Calculated properties

formula	space group	case	expt.	theory	remark	result
La5Mg2Mn3O15	P-1	-	-	r2SCAN+U	-	energy of formation -3.16 eV/atom
cubic GaSb(100) on a zinc-blende ZnTe(100) substrate, lattice match 2	-	-	-	r2SCAN+rVV10	-	shortest distance across 2.57 Å
amorphous Si3N4	-	S on Si's site	-	HSE06	this method missed its lab check in oxides; a learned potential made the glass	standard deviation over sites of the vertical level above valence band (charge +1 to 0) 0.55 eV; standard deviation over sites of the vertical level above valence band (charge -1 to 0) 0.18 eV
Zn5Ba3	P63/mmc	-	-	r2SCAN	-	plasma frequency 3.09 eV; rms Fermi velocity 3.76 ×10⁵ m/s; resistivity times mean free path 20.9 ×10⁻¹⁶ Ω m²; lowest plasma frequency 1.75 eV; highest plasma frequency 3.58 eV; resistivity times mean free path along best axis 15.8 ×10⁻¹⁶ Ω m²
CoFeSi2	P21	-	-	r2SCAN	-	states at the Fermi level 0.14 per eV per atom
1T-MoTe2	P-3m1	-	MoTe2 (P21/m): formation enthalpy = -84 kJ/mol (powder, 298.15 K, quoted from O'Hare and Hope)	vdW-DF3-opt2	-	energy of formation -0.08 eV/atom
MoRu2Ni	P4/mmm	-	-	r2SCAN	-	lowest optical phonon at the zone centre (negative if imaginary) 108.9 cm⁻¹
KCoMoS3	P21/m	-	-	r2SCAN shifted to the HSE06 gap	-	theoretical onset above band gap 0.11 eV; onset of direct absorption at 10 per μm 2.17 eV; direct absorption at 589 nm 3.7 per μm; efficiency of an ideal solar cell 0.5 μm thick by direct absorption 20.6 %